Co2GeMn in Fm-3m, no. 225 by GGA-PBE => heat of formation -0.2 eV per atom [experiment: formation enthalpy -126.4 kJ/mol (powder, 298 K, high-temperature direct synthesis calorimetry)]
ZrSe2 (zirconium diselenide) in P21/m, no. 11, at 300 K by r²SCAN => 50% quantile of the κL-weighted phonon frequency distribution for a 100 nm grain size 67 cm-1, 90% quantile of the κL-weighted phonon frequency distribution for a 100 nm grain size 156 cm-1
Al2Cu2SSe3 in C2, no. 5, vanadium atom occupying a Cu lattice site, in the growth that favours it most by r2SCAN with HSE06 band edges => formation energy for EF in the middle of the band gap 1.59 eV
A15 tungsten, +1% uniaxial strain along [110] by r²SCAN => mean atomic volume 16 A^3/atom [experiment: unstrained W (Pm-3n): volume 16.42 Å³/atom (diffraction)]
CoSb2 (cobalt diantimonide) in Pnnm, no. 58 by r²SCAN => absorption cross section per unit volume of a small sphere in water from 400 to 700 nm 6.4 μm²/μm³, absorption cross section per unit volume of a small sphere in water from 700 to 1350 nm 2.4 μm²/μm³
As2SeS2 in R-3m, electrons by r2SCAN + SOC (remark: The undoped crystal's own electrons and holes change the coefficient by 10 μV/K or more up to 10¹⁹ per cm³ at 900 K, and the second set's often at heavier doping and lower temperature too. Those values hang on the gap, and on giving electrons and holes the same relaxation time. r2SCAN usually makes a gap too narrow. HSE06 gives these bands a gap of 1.16 eV) => S (300 K, doping 1e+18 cm⁻³) -452 μV/K, S (300 K, doping 1e+19 cm⁻³) -265 μV/K, S (300 K, doping 1e+20 cm⁻³) -115 μV/K, S (300 K, doping 1e+21 cm⁻³) -71 μV/K
AgCo3Ni2 in P4/mmm, no. 123 by PBEsol+DMFT => maximum long-time d-shell magnetic moment in the paramagnetic phase 1.452 μ_B, maximum equal-time d-shell moment 1.808 μ_B, quasiparticle mass enhancement 3.824
AgAlSSe in I212121, no. 24, CB electrons by HSE06 + SOC => S (600 K, doping 1e+18 cm⁻³) -384 μV/K, S (600 K, doping 1e+19 cm⁻³) -196 μV/K, S (600 K, doping 1e+20 cm⁻³) -63 μV/K